1. Ti-Rh-Bi compound Ti4RhBi2 (I4/mcm): r2SCAN size of the spin moment per titanium atom with spin-orbit interaction included 0.56 μB
2. Zr-Cu-Al compound ZrCu4Al (F-43m): LDA electronic density of states near the Fermi level (within about 0.4 eV) 0.556 states/eV per atom
3. SnTeSe (C2/m): r2SCAN+rVV10 electron affinity of an isolated layer 5.36 eV, monolayer thickness between outermost atomic centers 3.56 Å, repeat distance per layer in the bulk 6.47 Å, shortest interlayer contact distance d_min 3.77 Å
4. 413 MAX phase AlTi4N3(0001) on pyrite-type PdSb2(111): r2SCAN+rVV10 shortest distance across the interface 2.65 Å
5. Cd2GeSiP4 (I-4), in the Pb2GeSiP4 lattice: LDA electronic density of states near the Fermi level (within about 0.2 eV) 0.171 states/eV per atom
6. Zr3Mo (P4/mmm): r2SCAN principal EFG component Vzz at the Mo site 3.75 ×10²¹ V/m², Mo-site field-gradient asymmetry parameter 0.00, magnitude of the Mo quadrupole coupling constant 2.00 MHz, highest NQR transition frequency for Mo 0.599 MHz
7. SrZn(AsO4)(OH) (P212121): r2SCAN refractive index for light polarized along the a axis 1.780, refractive index nb (E ∥ b) 1.778, nc 1.800
8. manganese iron germanide (Mn5FeGe3) (P63/mcm): r2SCAN magnetization M 0.00 μB per atom
9. BiMo2S2 (P21/m): r2SCAN ρλ figure of merit along the worst transport axis 85.6 ×10⁻¹⁶ Ω m²
10. cubic Mg2Ge(111) on orthorhombic Sb2Se3(100): r2SCAN+rVV10 ideal work of separation 0.453 J m-2, shortest distance across the interface 2.59 Å, dipole potential step across the interface -0.800 eV
11. α-ScO2H (Pnma): r2SCAN mean atoms-in-molecules (AIM) basin volume for Sc 8.5 Å^3, mean atoms-in-molecules (AIM) basin volume for O 14.7 Å^3, mean atoms-in-molecules (AIM) basin volume for H 1.8 Å^3
12. rubidium lithium neptunium oxide (Rb4LiNp3O12) (I4/mmm): r2SCAN+U minimum neptunium–oxygen bond distance d_min 1.88 Å, minimum lithium–oxygen bond distance d_min 2.43 Å, minimum rubidium–oxygen bond distance d_min 3.05 Å
13. Ti4Rh5Cu (P4/mmm): r2SCAN absorption cross section per unit volume of a small sphere in water from 400 to 700 nm 8.8 μm²/μm³, absorption cross section per unit volume of a small sphere in water from 700 to 1350 nm 5.2 μm²/μm³
14. PuCu2YO2S2 (P4mm): r2SCAN E_hull 46 meV atom⁻¹, crystal binding energy relative to isolated atoms 5.48 eV atom⁻¹, ρ_calc 7.46 g/cm^3
15. barium platinum iridium oxide (BaPtIrO6) (P312): r2SCAN mean on-site force constant Φii of Ba 77 N/m, mean on-site force constant Φii of Pt 641 N/m, mean on-site force constant Φii of Ir 706 N/m, mean on-site force constant Φii of O 220 N/m
16. MgGeN2 (I-42d), -3.6% biaxial (110) strain at constant perpendicular cell length: M06-SX calculated direct band gap 4.813 eV; vs expt.: MgGeN2 (Pna21): band gap = 4.28 eV (film, optical transmittance)